- ZrSi2-type TiGe₂, compare: mixture: GGA-PBE V_atom (PBE) 16.39 Å^3/atom, PBE formation energy -0.411 eV atom⁻¹ [lab value: TiGe2 (Fddd): volume 15.97 Å³/atom (diffraction)]
- trigonal AgSbCl [P3̄m1], compare: mixture: GGA-PBE V_atom (PBE) 30.80 Å^3/atom, PBE formation energy -0.322 eV atom⁻¹
- AlB2-type TaB₂, compare: elements: GGA-PBE V_atom (PBE) 9.22 Å^3/atom, PBE formation energy -0.653 eV atom⁻¹ [lab value: volume 8.81 Å³/atom (diffraction), formation enthalpy -209.2 kJ/mol (298 K)]